## double perovskite NaBa2O6I
DFT-r2SCAN results
lowest optical phonon frequency at Γ (imaginary shown as negative): 69.03 cm-1
Tr(κL)/3 at 300 K: 4.301 W/m·K
average lattice thermal conductivity of the isotopically pure crystal at 300 K: 4.338 W/m·K

## SmMn(SeO3)2Cl [P-1]
r2SCAN+U results
magnitude of e²qQ/h at the Cl site: 3.85 MHz
maximum chlorine nuclear quadrupole resonance (NQR) frequency: 2.03 MHz

## Pd4AgBi [C2/m]
DFT-r2SCAN results
DOS at the Fermi level: 0.39 per eV per atom

## β-Al0.75In0.25GaO3/β-Al0.25Ga1.75O3 on β-Al0.75In0.25GaO3(001)
a dielectric-dependent hybrid with spin–orbit coupling results
remark: this method failed a lab check: barrier for holes
valence band step from β-Al0.25Ga1.75O3 to β-Al0.75In0.25GaO3: -0.011 eV

## Sr3Ga2P4 [Pnnm], electrons
r2SCAN with spin–orbit coupling results
remark: The undoped crystal's own electrons and holes change the coefficient by 10 μV/K or more up to 10¹⁸ per cm³ at 900 K, and the second set's often at heavier doping and lower temperature too. Those values hang on the gap, and on giving electrons and holes the same relaxation time. r2SCAN usually makes a gap too narrow. HSE06 gives these bands a gap of 1.20 eV
Seebeck coefficient at 900 K and a carrier concentration of 1e+18 cm⁻³: -392 μV/K
Seebeck coefficient at 900 K and a carrier concentration of 1e+19 cm⁻³: -410 μV/K
Seebeck coefficient at 900 K and a carrier concentration of 1e+20 cm⁻³: -219 μV/K
Seebeck coefficient at 900 K and a carrier concentration of 1e+21 cm⁻³: -43 μV/K

## HfSi2/Si(001) Schottky junction, with Cl segregated at the interface
r2SCAN with HSE06 band edges results
remark: this method failed its lab check
n-type barrier height: 0.27 eV
p-type barrier height: 0.85 eV

## LiZnBO3 [P-1]
DFT-HSE06 results
calculated Eg^dir: 5.55 eV
calculated band gap with SOC: 5.54 eV

## BaCr2H6 [Cmmm]
DFT-r2SCAN results
atomic volume: 12 Å3/atom

## lepidocrocite (iron(III) oxide-hydroxide) [Cmcm]
r2SCAN+U results
avg. spin mag. moment per Fe (own + induced): 5 μ_B

## CsAg2CrCl8 [P-1]
r2SCAN+U+rVV10 results
largest spin magnetic moment in an atom-centered sphere: 2.75 μ_B

## KTiBr4 [P-1]
r2SCAN+U+rVV10 results
formation energy: -1.6 eV atom⁻¹

## Cs2Na2STe [P4mm]
DFT-PBEsol results
lowest optical phonon frequency at Γ (imaginary shown as negative): 43.13 cm-1
average high-frequency dielectric constant: 4.292
Tr(κL)/3 at 300 K: 0.701 W/m·K
lattice thermal conductivity perpendicular to the c axis at 300 K: 0.791 W/m·K
lattice thermal conductivity κL along c at 300 K: 0.519 W/m·K
average lattice thermal conductivity of the isotopically pure crystal at 300 K: 0.702 W/m·K

## Sr2Y2O5 [P4/mmm], in the unit cell of Sr2Sc2O5
DFT-PBEsol results
remark: doubtful
harmonic average of the effective mass of holes over crystal directions: 1.324 m_0

## Pb4MgS5 [R-3m], at 2 GPa
HISS results
lowest optical phonon frequency at Γ (imaginary shown as negative): 34.61 cm-1

## PbSnSSe [R3m], under 1.5 GPa pressure
DFT-r2SCAN results
remark: without LO-TO splitting
highest Γ-point phonon frequency: 192 cm-1

## Ba5AlIr2O11 [Pnma]
DFT-r2SCAN results
convex hull distance ΔE_hull: 0.0 meV per atom
cohesive energy: 5.53 eV atom⁻¹
density: 7.05 g/cm³
energy of formation including the spin-orbit interaction: -2.420 eV atom⁻¹

## orthorhombic yttrium trifluoride, p-type carriers
HSE06 with spin–orbit coupling results
remark: The holes are so heavy that they may hop rather than move in bands, which the calculation assumes
(PF/τ)_max (300 K): 17 ×10¹⁰ W/(m K² s)
(PF/τ)_max (600 K): 17 ×10¹⁰ W/(m K² s)
(PF/τ)_max (900 K): 17 ×10¹⁰ W/(m K² s)

## ZnPtF6 [R-3], interstitial F, in the growth that favours it most
r2SCAN with HSE06 band edges results
remark: further charges may be stable
defect formation energy ΔHD,q (q = 0, EF = EV): 2.22 eV
defect formation energy ΔHD,q (q = -1, EF = EV): 4.68 eV

## BiMg2GaO6 [R3], free carriers (electrons)
r2SCAN with spin–orbit coupling results
Seebeck coefficient at 300 K and a carrier concentration of 1e+18 cm⁻³: -368 μV/K
Seebeck coefficient at 300 K and a carrier concentration of 1e+19 cm⁻³: -181 μV/K
Seebeck coefficient at 300 K and a carrier concentration of 1e+20 cm⁻³: -55 μV/K

## CsLiSO3·2H2O [Cm]
DFT-r2SCAN results
high-frequency dielectric constant: 2.39
ionic dielectric constant ε_ion: 3.26
refractive index n: 1.55
n_max − n_min: 0.020
sub-bandgap reflectance: 0.046
electronic dipole polarizability: 11.5 Å³ per formula unit

## Mg3Ga [I4/mmm]
DFT-r2SCAN results
ρλ along the worst axis: 9.42 ×10⁻¹⁶ Ω m²

## La6RuZn5 [Immm]
DFT-r2SCAN results
per-atom electron population of the occupied La(5d) states: 2.6
lanthanum 5d band centre (filled states only, Fermi level at zero): -1.70 eV
per-atom electron population of the occupied La(4f) states: 0.2
lanthanum 4f band centre (filled states only, Fermi level at zero): -1.07 eV
per-atom electron population of the occupied Ru(4d) states: 7.4
ruthenium 4d band centre (filled states only, Fermi level at zero): -1.74 eV

## ScVO3 [R-3]
DFT-HSE06 results
formation energy: -3.2 eV atom⁻¹

## CdCr2PaO8 [I-4m2]
r2SCAN+U shifted to the HSE06 gap results
n∞: 2.25
high-frequency dielectric constant: 5.05
589 nm refractive index: 2.42
birefringence Δn at long wavelengths: 0.209
birefringence Δn at 589 nm: 0.322
direct absorption onset at α = 1 μm⁻¹: 2.54 eV

## ScNi [Pm-3m]
DFT-r2SCAN results
atomic volume: 16 Å3/atom
measured: volume = 15.94 Å³/atom (diffraction)

## Mg3Mo2Al18 [Fd-3m], Va_{Mg}⁰, 8a site (0.12, 0.12, 0.12), Mg-rich conditions
DFT-r2SCAN results
formation energy: 0.0 eV

## Ru5CuGa6 [Immm]
DFT-r2SCAN results
atomic volume: 13 Å3/atom

## Rb7LiHf22Te48(001) slab [P1]
r2SCAN+rVV10 results
surface energy γ: 0.1 J/m²

## Sr6CaZr(BO3)6(3-2-12) slab [R-3], O termination above O
DFT-r2SCAN results
surface energy γ: 0.8 J/m²

## Li3PS4 (lithium orthothiophosphate) [Pmn21]
DFT-HSE06 results
calculated electronic band gap: 3.9 eV

## SrSnS2 [P21/c]
r2SCAN+rVV10 results
hole effective mass along the b axis: 0.31 m_0
hole effective mass at 18° from [10−1]: 0.34 m_0
hole effective mass at 18° from [101]: 0.38 m_0

## AlSeO4F [P-1], Va_{Al}⁰ (site 1 of 2), pure-element reservoirs, 28-atom supercell
DFT-PBEsol results
formation energy: 14.2 eV